Laboratory data

Experiment gives CaSb4H6S2O16 (C2/c, 116 atoms per cell, diffraction) a volume of the unit cell of 1400 Å³.
Experiments find that Rb2Ge4O9 (P-3c1, Z = 6, diffraction) has a volume of the unit cell of 1250 Å³.
Experiments find that ThGa2 (I41/amd, 12 atoms per cell, diffraction) has a volume of the unit cell of 265 Å³.
Experiment gives CsEr2Ag3Te5 (Cmcm, 44 atoms per cell, 293 K, diffraction) a volume of the unit cell of 1350 Å³.
Experiments find that CaAgIn (Imm2, 12 atoms per cell, X-ray diffraction) has a volume of the unit cell of 302 Å³.
Experiments find that Na15Pb4 (Cu15Si4 type, I-43d, Z = 4) has a volume of the unit cell of 2360 Å³.
Experiment gives NaBe4SbO7 (P63mc, Z = 2, diffraction) a volume of the unit cell of 231 Å³.
Experiment gives KNbO3 (cubic, Pm-3m, Z = 1, phase above 435 C) a volume of the unit cell of 65 Å³.